First-principles data

[r2SCAN] ErH2/InGaAs2 (001) stack: γ_int = -0.37 J m⁻²
[rVV10] TaSnPt2Se8 (tantalum tin platinum selenide) (Pm, no. 6), sheet, layer count 2: cleavage energy Ecl = 0.46 J m⁻²
[HSE06] intermetallic MoZn2Ga (P4/mmm, no. 123): C13 = 119.2 GPa, C33 = 192.8 GPa, C44 = 94.66 GPa, polycrystalline Poisson's ratio ν (Hill average) = 0.301
[r2SCAN] LaRhAuSi2 (lanthanum rhodium gold silicide) (I-4m2, no. 119): σ_abs/V for a small spherical nanoparticle in water at λ = 400–700 nm = 21 μm²/μm³, σ_abs/V for a small spherical nanoparticle in water at λ = 700–1350 nm = 7.4 μm²/μm³
[r2SCAN] Ag2As3Se6 (C2/m, no. 12): CIELAB lightness = 79, a* value = -1, colour coordinate b* = -6, CIELAB chroma C* = 6
[r2SCAN] D022-TiGa3: V/N = 15.5 Å³/atom; vs lab value: volume 15.67 Å³/atom (diffraction)
[r2SCAN] YRu4P12 (yttrium ruthenium phosphide) (Im-3, no. 204): K0 = 175 GPa; vs lab value: bulk modulus 183 GPa (filled skutterudite)
[r2SCAN] Na3PbF6 (R3): Pb spin moment magnitude (with SOC) = 0.17 μ_B
[r2SCAN] intermetallic Ba2Au3ZnIn4 (P-4m2, no. 115): unscreened plasma energy of the conduction electrons = 4.64 eV, lowest principal unscreened plasma frequency = 3.80 eV, energy of the lowest plasmon mode = 10.20 eV, LSPR quality factor −ε′/ε″ (λ = 633 nm) = 0.71, solar energy absorption of an opaque layer = 36 %, fraction of daylight transmitted by a 10-nm-thick film = 32 %
[PBEsol] intermetallic V4MoAl (P4/mmm, no. 123): room-temperature resistivity = 30.0 uOhm cm
[r2SCAN] intermetallic Mn3Fe4Pd (P4mm, no. 99), (110) surface plane: γ_surf = 1.88 J m⁻²
[SCAN] Ca6SiGeO2 (Imm2, no. 44) (remark: doubtful: the gap is so narrow that the bands may be inverted): CBM effective mass = 0.07 m₀